1. Cs3SrCu2(SCN)7 in I-42m: DFT-HSE06 theoretical bandgap 4.42 eV
2. C30H22N2O2S4 in P-1, triclinic: DFT-HSE06 theoretical bandgap 1.19 eV
3. MoPO4·H2O in C2/c, monoclinic: DFT-HSE06 theoretical bandgap 3.60 eV
4. TaWS2Te2 in P3m1, -3.6% biaxial strain in the (0001) plane: r2SCAN+rVV10 theoretical bandgap 0.00 eV
5. Zn3Si2O7 in P21, monoclinic: an optimally tuned hybrid with spin-orbit coupling theoretical bandgap 6.65 eV
6. TaVMo in Imma: DFT-HSE06 theoretical bandgap 0.00 eV
7. Zr6AsCl15 in Im-3m, cubic: DFT-HSE06 theoretical bandgap 1.86 eV
8. BaSi2 in C2/m, monoclinic: DFT-HSE06 theoretical bandgap 0.00 eV; vs measured: BaSi2 (Pnma): band gap = 1.24 eV (diffuse reflectance)